Calculated properties

According to PBE+D3, C15 Al2Ca has a G_iso of 46.0 GPa, a polycrystalline Young's modulus E of 110 GPa, a Poisson's ratio (polycrystalline average) of 0.200, an elastic constant C11 of 123 GPa, an elastic constant C12 of 30.2 GPa and an elastic constant C13 of 30.2 GPa. Experiment gives it a Young's modulus of 85.5 GPa (nanoindentation) and a C11 of 97 GPa.